DFT results

Calculations on AlAs2GaIn2Sb2 (Pm, #6) with HSE yield a calculated direct band gap of 0.529 eV, a G_VRH of 31.77 GPa, an E_VRH of 80.10 GPa, a ν (Hill average) of 0.261, an empirical Vickers hardness estimate of 4.797 GPa and a speed of sound (longitudinal, polycrystalline) of 4.339 km s⁻¹. Calculations on O6RaTe2 (Cmcm, #63) with r²SCAN yield a mh* along a of 0.99 m₀ and a hole effective mass along the c axis of 4.9 m₀. Calculations on GeMg2O6Sn3 (Cm, #8) with GGA-PBEsol yield an enthalpy of formation of -1.62 eV per atom. Calculations on CeHO5S (P2_1/c, #14) with r2SCAN+U yield a stiffness matrix element C46 of 14.8 GPa. Calculations on Cl6KRe (F-43m, #216) with r2SCAN+rVV10 yield a zz component of the K electric-field-gradient tensor in its principal axis system of 0.00 ×10²¹ V/m², a zz component of the Re electric-field-gradient tensor in its principal axis system of 0.00 ×10²¹ V/m², a zz component of the Cl electric-field-gradient tensor in its principal axis system of 13.7 ×10²¹ V/m², a (Vxx − Vyy)/Vzz at the Cl site of 0.21, a Cl NQCC (absolute value) of 27.0 MHz and a highest pure quadrupole resonance frequency of chlorine of 13.6 MHz. With r2SCAN+rVV10, we obtain for BaTiO3(100) (P4mm) with a LiF(100) (Fm-3m) overlayer a work of separation W_sep of 1.38 J m⁻², a minimum interfacial distance of 2.09 Å and an interface dipole potential of -0.726 eV. Calculations on Fr3GeF7 (P4/mbm) with r²SCAN yield an E_above_hull of 0.0 meV atom⁻¹, a mass per unit volume of 6.26 g/cc and a formation energy per atom including spin-orbit coupling of -2.945 eV per atom. Calculations on BMgPt3 (R-3m, #166) with r²SCAN yield a bulk modulus B0 of 166 GPa. Calculations on strontium thiogallate (I422, #97) with r2SCAN shifted to the HSE06 gap yield a static refractive index n(0) of 2.19, an ε∞ of 4.82, a n(589 nm) of 2.27, a Δn(λ → ∞) of 0.145, an optical anisotropy Δn (589 nm) of 0.163 and an Abbe number Vd of 22. Calculations on the (001) surface of CdSc2O4 (Pnma) with r²SCAN yield a specific surface energy of 1.07 J m⁻². With r²SCAN, we obtain for Co2IrTi3 (P4/mmm, #123) a net spin moment of 0.43 Bohr magnetons per atom. Calculations on ordered Hf1.5Zr1.5In (Pmmm, #47) with r²SCAN yield a bulk modulus B0 of 105 GPa. Calculations on HfPdSi (Pnma, #62) with r2SCAN + SOC (remark: The undoped crystal's own electrons and holes change the coefficient by 10 μV/K or more up to 10²⁰ per cm³ at 300 K, up to 10²¹ at 600 K and up to 10²¹ at 900 K, and the second set's often at heavier doping and lower temperature too. Those values, of which some even have their sign reversed, hang on the overlap, and on giving electrons and holes the same relaxation time. HSE06 gives these bands no gap) yield a Sa (undoped, 300 K) of 28 uV/K, a Sa (undoped, 600 K) of 46 uV/K, a Sa (undoped, 900 K) of 33 uV/K, an intrinsic b-axis thermopower at 300 K of -19 uV/K, an intrinsic b-axis thermopower at 600 K of -29 uV/K and an intrinsic b-axis thermopower at 900 K of -28 uV/K. Calculations on ScHfNi2 (Amm2) with r²SCAN yield a shear modulus of elasticity of 38.8 GPa, a Young modulus of 106 GPa, a ν of 0.36, a mass per unit volume of 8.80 g/cc, a modulus of hydrostatic compression of 129 GPa and a universal anisotropy of 0.66. With HSE, we obtain for Li2AgNiCl6 (P1) a magnitude of the largest Ni magnetic moment within atomic spheres of 1.66 μ_B and a magnitude of the largest Ag magnetic moment within atomic spheres of 0.39 μ_B. With HSE, we obtain for N substituting for Se (N_Se) in Ra2Se3Sr (P-3m1, #164) (site 1b at 0 0 0.5) a (-/0) level relative to the valence band maximum of 1.95 eV and a (-/0) level's depth below the conduction band minimum of 1.01 eV. Calculations on Nd4O4Se3 (Amm2, #38) with HSE06+D3 (remark: 4f levels left out) yield a calculated minimum direct band gap of 2.35 eV. Measurements on it find a band gap of 1.87 eV (diffuse reflectance). Calculations on GaSbTi4 (P4/mcc, #124) with r²SCAN yield an average Bader volume per Ti atom of 14.7 Å³, an average Bader volume per Ga atom of 22.3 Å³ and an average Bader volume per Sb atom of 26.4 Å³. Calculations on AlCoPt (P-62m, #189) with r²SCAN yield an enthalpy of formation of -0.47 eV per atom. With r²SCAN, we obtain for AlLa3Ni3 (Cmcm, #63) an imaginary part of the interband dielectric function at 0.5 eV of 97, an imaginary part of the interband dielectric function at 0.75 eV of 68, an imaginary part of the interband dielectric function at 1 eV of 49, an imaginary part of the interband dielectric function at 1.25 eV of 33, an imaginary part of the interband dielectric function at 1.5 eV of 25 and an imaginary part of the interband dielectric function at 2 eV of 21. Calculations on Hf3RhIr2 (P4/mmm) with r²SCAN yield a real permittivity ε′ at 633 nm of -6.0 and an imaginary part of the relative permittivity at 633 nm of 13. With HSE, we obtain for MgGeP2(001) (I-42d) deposited on CuBr(100) (F-43m) (remark: not checked against measurements) a valence band lineup (MgGeP2 measured from CuBr) of -0.92 eV and a conduction band lineup (MgGeP2 measured from CuBr) of -1.02 eV. With HSE, we obtain for a (11-20) slab of MgPb2S5Sn2 (R3m, #160) (4.0 Å film) a calculated band gap of 2.53 eV. With r2SCAN+rVV10, we obtain for C7H5ClN2O2 (P-1, #2) a number of 2p electrons per carbon atom in filled states of 2.4, a centroid of the occupied C 2p PDOS (E_VBM = 0) of -5.55 eV, a number of 1s electrons per hydrogen atom in filled states of 0.6, a centroid of the occupied H 1s PDOS (E_VBM = 0) of -6.10 eV, a number of 2p electrons per oxygen atom in filled states of 4.3 and a centroid of the occupied O 2p PDOS (E_VBM = 0) of -4.35 eV.